DFT results

Nb4Zr (space group C2/m)
functional: r²SCAN
volume per atom: 19 Å³ per atom

Zn4HgS5 (space group I-4), (001) in-plane biaxial strain of +0.8%
functional: SevenNet-0 (machine-learned potential)
volume per atom: 22 Å³ per atom

BaCuSb3 (space group Cmcm)
functional: r²SCAN+rVV10
volume per atom: 28 Å³ per atom

AgScSe2 (space group R3m)
functional: r²SCAN
volume per atom: 24 Å³ per atom

Sn5STe4 (space group R3m), (11-20) in-plane biaxial strain of +3%
functional: PBEsol
volume per atom: 31 Å³ per atom

L12 GaFe3
functional: r²SCAN
volume per atom: 12 Å³ per atom
expt.: volume = 12.67 Å³/atom (diffraction)

In2F3 (space group C2/m), (001) in-plane biaxial strain of +0.75%
functional: PBEsol
volume per atom: 18 Å³ per atom

PtNb (space group P2/m)
functional: mBEEF
volume per atom: 16 Å³ per atom

InPt3 (space group I4/mmm)
functional: HSE12s
volume per atom: 16 Å³ per atom
expt.: InPt3 (Pm-3m): volume = 15.86 Å³/atom (diffraction)

TlCs2Cl3 (space group Immm)
functional: r²SCAN
volume per atom: 39 Å³ per atom

Fe3Pt2Ni5 (space group P3m1)
functional: MACE-MPA-0 (machine-learned potential)
volume per atom: 13 Å³ per atom

Al6AsPS4 (space group C2/m)
functional: SOGGA11
volume per atom: 17 Å³ per atom